Computed values

formula & symmetry & system & experiment & theory & remark & result \\
\hline
Al$_{2}$MoO$_{6}$ & P$\bar{3}$1m & - & - & HSE06 & - & ρ 4.930 g/cm^3; average nearest-neighbor distance 1.895 angstrom; lattice parameter a 4.744 angstrom; c lattice constant 4.249 angstrom; mean Mo-site bond distance (CN = 6) 1.910 angstrom \\
HfV$_{2}$Ga$_{4}$ & I4/mmm & - & - & PBEsol+DMFT at 600 K with a fixed double counting & - & share of the density of states projected onto magnetic ions at the poorer gap edge in dynamical mean-field theory (0 if there is no gap or a wide band sets it) 0.00 % \\
silicon(IV) sulfide & P2$_{1}$/c & substitutional F impurity at the S site, Wyckoff position 4e at (0.25, 0.14, 0.49) & - & HSE06 & - & (1+/0) charge transition level above the VBM 2.20 eV; (1+/0) charge transition level below the CBM 1.88 eV; (0/1-) charge transition level above the VBM 2.55 eV; (0/1-) charge transition level below the CBM 1.53 eV \\
P4/nmm LaOCl(001) on P4/nmm Bi2OS2(001), fit 2 & - & - & - & r2SCAN+rVV10 & - & work of separation per unit area 0.251 J m⁻²; shortest film–substrate distance 3.53 angstrom; dipole-induced potential shift at the interface -0.0723 eV \\
La$_{2}$Rh$_{2}$Si & C2/c & - & - & r²SCAN & - & elastic constant C$_{44}$ 20.0 GPa; elastic constant C$_{55}$ 29.0 GPa; elastic constant C$_{66}$ 34.6 GPa; elastic constant C$_{15}$ -0.4 GPa; elastic constant C$_{25}$ 22.0 GPa; elastic constant C$_{35}$ -0.4 GPa \\
β-ZrSi & Cmcm & +2.4% uniaxial strain along [010] & - & r²SCAN & without LO-TO splitting & top zone-centre optical mode 395 1/cm \\
haydeeite (Cu$_{3}$Mg(OH)$_{6}$Cl$_{2}$) & - & - & - & r²SCAN & - & heat of formation -1.20 eV atom⁻¹ \\
YHf$_{2}$Zn$_{6}$ & P6/mmm & - & - & r²SCAN & - & Im ε$_{inter}$ at ħω = 3 eV 8.2; Im ε$_{inter}$ at ħω = 5 eV 12 \\
BiScS$_{3}$ & P2$_{1}$/m & substitutional Sn impurity at the Bi site, at the defect's most favorable μ limit & - & r2SCAN+rVV10 with HSE06 band edges & - & E$_{f}$(q = +1, E$_{F}$ = E$_{VBM}$) -0.28 eV; E$_{f}$(q = 0, E$_{F}$ = E$_{VBM}$) 0.54 eV; E$_{f}$(q = -1, E$_{F}$ = E$_{VBM}$) 1.41 eV \\
UCl3·6H2O & P2/c & - & - & r2SCAN+rVV10 & - & μ$_{0M}$ 0.14 T \\
MnZr$_{2}$TaO$_{8}$ & C2/m & - & - & r2SCAN+U & - & mean-field ordering temperature 13 K; Curie-Weiss temperature θ$_{CW}$ 13 K \\
Na$_{2}$YScO$_{4}$ & P2/m & - & - & r²SCAN & - & electric field gradient (EFG) V$_{zz}$ at yttrium nuclei 8.72 ×10²¹ V/m²; asymmetry parameter of the electric field gradient at Y 0.44; electric field gradient (EFG) V$_{zz}$ at scandium nuclei 2.55 ×10²¹ V/m²; asymmetry parameter of the electric field gradient at Sc 0.10; absolute value of the nuclear quadrupole coupling constant of scandium 13.6 MHz; position of the highest-frequency peak in the scandium NQR spectrum 2.91 MHz \\
Sr$_{2}$Cu$_{2}$ZrS$_{5}$ & C2/m & conduction electrons & - & HSE06 with spin–orbit coupling & - & thermopower at 900 K for a doping level of 1e+18 cm⁻³ -477 μV K⁻¹; thermopower at 900 K for a doping level of 1e+19 cm⁻³ -427 μV K⁻¹; thermopower at 900 K for a doping level of 1e+20 cm⁻³ -239 μV K⁻¹; thermopower at 900 K for a doping level of 1e+21 cm⁻³ -73 μV K⁻¹ \\
InP(110) on top of Ba$_{3}$As$_{14}$(010) & - & - & - & r2SCAN+rVV10 & - & work of separation per unit area 0.482 J m⁻²; shortest film–substrate distance 2.29 angstrom; dipole-induced potential shift at the interface 0.818 eV \\
LiBaAl3N4 & P-1 & - & - & HSE06 & - & theoretical bandgap energy 3.67 eV \\
La$_{4}$Zr$_{3}$O$_{12}$ & P1 & - & - & r²SCAN & - & electron effective mass m$_{e}$* at 23° from c 1.5 m_0; electron effective mass at 30° from the a axis 1.8 m_0; m$_{e}$* at 27° from the (010) plane normal 4.4 m_0 \\
Na$_{2}$Co$_{2}$B$_{12}$O$_{21}$ & C2/c & - & volume 9.98 Å³/atom (295 K, diffraction) & r2SCAN+U & - & average volume per atom 10.0 A^3/atom \\
HfSnS$_{4}$ & P3m1 & [1$\bar{1}$00] axis strained by +4.5%, remaining dimensions unchanged & - & HSE06+D3 & without LO-TO splitting & top zone-centre optical mode 354 1/cm \\
Rb$_{2}$Tl$_{3}$Br$_{5}$ & C2/m & - & - & r2SCAN+rVV10 shifted to the HSE06 gap & - & refractive index n along [010] at λ = 589 nm 1.94; refractive index n for 589 nm light polarised almost normal to the a–b plane 2.03; 589 nm refractive index along an indicatrix axis inclined at 4° to a 2.07 \\
LuSc(BO$_{3}$)$_{2}$ & R$\bar{3}$ & - & - & r2SCAN shifted to the HSE06 gap & - & threshold energy for direct absorption of 1 per micrometer 6.67 eV; theoretical absorption onset relative to the band gap 0.08 eV; threshold energy for direct absorption of 10 per micrometer 7.07 eV; α at 589 nm (direct transitions only) 0.00 per μm; ideal solar cell efficiency η (thickness L = 0.5 μm, direct absorption) 0.0 % \\
V2CrPd9 & P4/mmm & - & - & r²SCAN & - & bulk modulus B$_{0}$ 174 GPa \\
AuAsTe$_{2}$ & P2 & - & - & r2SCAN+rVV10 & - & electron effective mass m* 0.33 m_0 \\
AuSn$_{4}$Sb$_{5}$ & I4/mmm & - & - & r2SCAN+rVV10 & - & bulk modulus B$_{0}$ 65 GPa \\
CsTbS$_{2}$ & P6$_{3}$/mmc & (0001) face & - & band alignment (HSE06, as a correction to r2SCAN+rVV10) & 4f levels left out & minimum band offset relative to GaAs (HSE06) -2.90 eV; E$_{v}$(GaAs) − E$_{v}$ (HSE06, lowest-energy facet) -2.90 eV; HSE06 conduction band offset relative to GaAs for the most stable surface 4.52 eV \\
C18H30Cl2O2P2PtS2 & P-1 & - & - & r2SCAN+rVV10 shifted to the HSE06 gap & - & 589 nm refractive index along an indicatrix axis inclined at 47° to a 1.73; index of refraction at 589 nm along a principal axis tilted 38° from b 1.90; refractive index n for 589 nm light polarised almost normal to the a–b plane 1.98 \\
Co2Rh3Pt3 & Pmmm & - & - & r²SCAN & - & ħω_p 6.12 eV; rms electron group velocity at E$_{F}$ 4.76 ×10⁵ m/s; ρ$_{0}$ × λ 6.97 ×10⁻¹⁶ Ω m²; lowest Drude plasma frequency 5.91 eV; maximum plasma frequency 6.47 eV; ρλ product along the best axis 6.45 ×10⁻¹⁶ Ω m² \\
FeTaNbO$_{6}$ & P4$_{2}$nm & - & - & r2SCAN+U & - & Fe spin moment magnitude (with SOC) 3.49 μ_B \\
SrGe$_{3}$S$_{4}$ & Pm & - & - & r²SCAN & - & distance to the convex hull 103 meV/atom; crystal binding energy relative to isolated atoms 3.93 eV atom⁻¹; ρ 4.02 g/cm^3 \\
CaNi4Sn6 & I-42m & (001) surface, 14.0 Å film & - & optB88-vdW & - & work function Φ 4.26 eV \\
orthorhombic VIr & - & - & - & PET-OMATPES (a learned potential that was trained on r2SCAN), at its own relaxed structure and not DFT's & - & heat of formation -0.60 eV atom⁻¹ \\
LaCo3Si2 & Imma & (110) surface, no spin & - & r²SCAN & - & surface energy γ 1.94 J m⁻² \\
MgSnP2O7 & P21/c & - & - & r²SCAN & - & m$_{e}$* along b 1.6 m_0; electron effective mass m$_{e}$* at 4° from c 3.2 m_0; electron effective mass at 4° from the normal to the bc plane 6.0 m_0 \\